Simulation summary

According to r²SCAN, NdMg12 (I4/mmm) has a V/N of 24 Å3/atom. When it is measured, the volume is 24.24 Å³/atom (diffraction). At the r²SCAN level, Li2MgF4 (Cmmm) shows a V/N of 10 Å3/atom.